α-WB (I41/amd): theory against experiment

Heat capacity at 300 K
- calculated, DFT-PBEsol: 38.26 J/(K mol WB)
- calculated, PET-OMAD-S (machine-learned potential): 38.54 J/(K mol WB)
- calculated, DFT-r2SCAN: 38.2 J/(K mol WB)
- expt.: 33.52 J/(mol K) (heat capacity, 298.16 K)

Thermal expansion at 300 K
- calculated, DFT-PBEsol: 5.443 10⁻⁶/K
- calculated, DFT-r2SCAN: 5.4 10⁻⁶/K
- calculated, PET-OMAD-S (machine-learned potential): 7.317 10⁻⁶/K
- expt.: 6.9 10⁻⁶/K (ceramic)

Bulk modulus
- calculated, DFT (LDA): 376 GPa
- calculated, DFT-PBE: 343 GPa
- calculated, HSEsol: 385 GPa
- calculated, DFT-r2SCAN: 362 GPa
- calculated, PBE0: 375 GPa
- calculated, SCAN: 367 GPa
- calculated, B3LYP: 343 GPa
- calculated, rev-vdW-DF2: 350 GPa
- calculated, PET-OMat, Reuss's bound at 300 K, on a structure that the potential relaxed and DFT didn't: 330 GPa
- calculated, DFT-HSE06: 372.5 GPa
- calculated, HSE06+D3: 397 GPa
- calculated, optB86b-vdW: 350 GPa
- calculated, DFT-PBEsol: 362 GPa
- calculated, MS2: 368 GPa
- expt.: 381 GPa (powder, radial X-ray diffraction in a diamond anvil cell to 36 GPa)